Simulation summary

Calculations on Ba2PtBi (Fm-3m) with r2SCAN meta-GGA yield an E_f of -0.74 eV atom⁻¹.

When Mo3Si (Pm-3n) is measured, the formation enthalpy is -125.2 kJ/mol (298 K, combustion calorimetry). With DFT (PBE), we obtain for A15 Mo3Si (remark: doubtful: it includes the strain energy of another functional's geometry) an E_f of -0.30 eV atom⁻¹.